First-principles data

## spinel ZnCr2S4 (Fd-3m)
OFR2 results
polycrystalline shear modulus G: 42.6 GPa
polycrystalline elastic modulus E: 112 GPa
ν_iso: 0.312
elastic modulus C11: 145 GPa
elastic modulus C12: 76.1 GPa
elastic modulus C13: 76.1 GPa

## hexagonal close-packed osmium
r²SCANh results
polycrystalline shear modulus G: 297 GPa
polycrystalline elastic modulus E: 731 GPa
ν_iso: 0.230
elastic modulus C11: 822 GPa
elastic modulus C12: 246 GPa
elastic modulus C13: 247 GPa
experiment: shear modulus = 275.2 GPa (single crystal, Hill average of measured single-crystal constants), Young's modulus = 675.2 GPa (single crystal, Hill average of measured single-crystal constants), Poisson's ratio = 0.25 (hcp, 298 K, annealed), C11 = 749.5 GPa (single crystal, 300 K), C12 = 229.9 GPa (single crystal, 300 K), C13 = 217.8 GPa (single crystal, 300 K)

## B2 MgY (Pm3̄m, #221)
HSE06+D3 results
polycrystalline shear modulus G: 27.6 GPa
polycrystalline elastic modulus E: 69.2 GPa
ν_iso: 0.254
elastic modulus C11: 62.8 GPa
elastic modulus C12: 39.0 GPa
elastic modulus C13: 39.0 GPa
experiment: shear modulus = 26.8 GPa (Voigt average from measured stiffnesses), C11 = 53.3 GPa, C12 = 36.4 GPa

## Tl3AsSe3 (R3m)
r²SCAN+rVV10 results
polycrystalline shear modulus G: 7.67 GPa
polycrystalline elastic modulus E: 20.9 GPa
ν_iso: 0.360
elastic modulus C11: 34.1 GPa
elastic modulus C12: 18.3 GPa
elastic modulus C13: 21.1 GPa
experiment: C11 = 33.9 GPa (acoustic velocity)

## cubic hafnium(IV) nitride
revPBE+D3 results
polycrystalline shear modulus G: 145 GPa
polycrystalline elastic modulus E: 363 GPa
ν_iso: 0.250
elastic modulus C11: 450 GPa
elastic modulus C12: 138 GPa
elastic modulus C13: 138 GPa

## zirconium silicate (I4₁/amd, #141)
vdW-DF3-opt2 results
polycrystalline shear modulus G: 102 GPa
polycrystalline elastic modulus E: 264 GPa
ν_iso: 0.298
elastic modulus C11: 405 GPa
elastic modulus C12: 65.3 GPa
elastic modulus C13: 146 GPa
experiment: shear modulus = 109 GPa (zircon, single crystal, 298 K, isotropic average, nonmetamict), Young's modulus = 226 GPa (zircon, ceramic, 293 K, sintered thin rods), Poisson's ratio = 0.25 (zircon, 298 K), C11 = 423.7 GPa (zircon, single crystal, nonmetamict), C12 = 69.2 GPa (zircon), C13 = 150.2 GPa (zircon)

## 3C-silicon carbide
rVV10 results
polycrystalline shear modulus G: 189 GPa
polycrystalline elastic modulus E: 434 GPa
ν_iso: 0.148
elastic modulus C11: 382 GPa
elastic modulus C12: 117 GPa
elastic modulus C13: 117 GPa
experiment: shear modulus = 186 GPa (β), Young's modulus = 430 GPa (β, cubic), Poisson's ratio = 0.17 (3C, 298 K, isotropic aggregate average from single-crystal elastic constants), C11 = 395 GPa, C12 = 142 GPa (cubic)

## CrNaO₆Si₂ (C2/c, #15)
rVV10 results
polycrystalline shear modulus G: 71.3 GPa
polycrystalline elastic modulus E: 179 GPa
ν_iso: 0.254
elastic modulus C11: 219 GPa
elastic modulus C12: 88.2 GPa
elastic modulus C13: 57.5 GPa

## skutterudite LaP₁₂Ru₄
HSE06+D3 results
polycrystalline shear modulus G: 121 GPa
polycrystalline elastic modulus E: 302 GPa
ν_iso: 0.251
elastic modulus C11: 357 GPa
elastic modulus C12: 124 GPa
elastic modulus C13: 124 GPa

## chromia (R3̄c, #167)
revPBE results
polycrystalline shear modulus G: 98.9 GPa
polycrystalline elastic modulus E: 254 GPa
ν_iso: 0.284
elastic modulus C11: 300 GPa
elastic modulus C12: 120 GPa
elastic modulus C13: 154 GPa
experiment: shear modulus = 129 GPa, Young's modulus = 283 GPa (bulk oxide), Poisson's ratio = 0.276 (α-Al2O3 type (trigonal), single crystal, 293 K, Hill average, ultrasonic pulse), C11 = 374 GPa (eskolaite, 298 K), C12 = 148 GPa (eskolaite, 298 K), C13 = 175 GPa (eskolaite, 298 K)

## inverse spinel NiFe2O4 (Imma)
BEEF-vdW results
polycrystalline shear modulus G: 62.0 GPa
polycrystalline elastic modulus E: 165 GPa
ν_iso: 0.333
experiment: NiFe2O4 (Fd-3m): shear modulus = 73.4 GPa (polycrystal, 298 K), Young's modulus = 180 GPa, Poisson's ratio = 0.327 (polycrystal, 298 K)

## CaGeO3 perovskite (Pnma)
optB86b-vdW results
polycrystalline shear modulus G: 105 GPa
polycrystalline elastic modulus E: 262 GPa
ν_iso: 0.253
elastic modulus C11: 300 GPa
elastic modulus C12: 111 GPa
elastic modulus C13: 105 GPa
experiment: shear modulus = 109.5 GPa (ultrasonic interferometry with synchrotron X-rays)

## Cr3Si-type trimolybdenum silicide
revPBE+D3 results
polycrystalline shear modulus G: 151 GPa
polycrystalline elastic modulus E: 384 GPa
ν_iso: 0.269
elastic modulus C11: 537 GPa
elastic modulus C12: 148 GPa
elastic modulus C13: 148 GPa
experiment: Young's modulus = 294.2 GPa (293 K), C11 = 505 GPa (single crystal, nanoindentation)

## molybdenum borocarbide (Cmcm, #63)
PBE results
polycrystalline shear modulus G: 187 GPa
polycrystalline elastic modulus E: 469 GPa
ν_iso: 0.254
elastic modulus C11: 526 GPa
elastic modulus C12: 205 GPa
elastic modulus C13: 215 GPa
experiment: Young's modulus = 460 GPa (orthorhombic)

## CsMnBr3 (P63/mmc)
BEEF-vdW results
polycrystalline shear modulus G: 5.51 GPa
polycrystalline elastic modulus E: 14.4 GPa
ν_iso: 0.308
elastic modulus C11: 21.6 GPa
elastic modulus C12: 8.0 GPa
elastic modulus C13: 5.0 GPa

## CsCl-type LaAg (Pm-3m)
BLYP results
polycrystalline shear modulus G: 14.7 GPa
polycrystalline elastic modulus E: 39.8 GPa
ν_iso: 0.355
elastic modulus C11: 60.9 GPa
elastic modulus C12: 38.1 GPa
elastic modulus C13: 38.1 GPa
experiment: C11 = 60.3 GPa (270 K, elastic constant measurement), C12 = 43.2 GPa (270 K, elastic constant measurement)

## AsCNb₂ MAX phase
vdW-DF-cx results
polycrystalline shear modulus G: 129 GPa
polycrystalline elastic modulus E: 323 GPa
ν_iso: 0.256
elastic modulus C11: 350 GPa
elastic modulus C12: 119 GPa
elastic modulus C13: 174 GPa

## strontianite (strontium carbonate)
vdW-DF3-opt2 results
polycrystalline shear modulus G: 32.4 GPa
polycrystalline elastic modulus E: 83.3 GPa
ν_iso: 0.286
elastic modulus C11: 75.5 GPa
elastic modulus C12: 34.4 GPa
elastic modulus C13: 45.2 GPa
experiment: shear modulus = 31 GPa (Brillouin scattering)

## rock-salt zirconium carbide
RPBE results
polycrystalline shear modulus G: 157 GPa
polycrystalline elastic modulus E: 378 GPa
ν_iso: 0.205
elastic modulus C11: 438 GPa
elastic modulus C12: 101 GPa
elastic modulus C13: 101 GPa
experiment: shear modulus = 168 GPa (average shear modulus), Young's modulus = 400 GPa (B1), Poisson's ratio = 0.2 (single crystal, 298 K), C11 = 472 GPa (rock salt, single crystal), C12 = 98.7 GPa (cubic, single crystal, 298 K)

## cobalt(II,III) oxide (Fd3̄m, #227)
B3LYP results
polycrystalline shear modulus G: 98.7 GPa
polycrystalline elastic modulus E: 257 GPa
ν_iso: 0.302
elastic modulus C11: 314 GPa
elastic modulus C12: 168 GPa
elastic modulus C13: 168 GPa
experiment: shear modulus = 83.7 GPa (polycrystal, 295 K, resonant ultrasound spectroscopy), Young's modulus = 219 GPa (polycrystal, 295 K, resonant ultrasound spectroscopy), Poisson's ratio = 0.308 (polycrystal, 295 K, resonant ultrasound spectroscopy)

## bcc molybdenum
r²SCANh results
polycrystalline shear modulus G: 138 GPa
polycrystalline elastic modulus E: 357 GPa
ν_iso: 0.291
elastic modulus C11: 520 GPa
elastic modulus C12: 167 GPa
elastic modulus C13: 167 GPa
experiment: shear modulus = 116 GPa (bcc), Young's modulus = 324 GPa (bcc), Poisson's ratio = 0.32, C11 = 460 GPa (single crystal, 293 K, ultrasonic), C12 = 179 GPa (single crystal)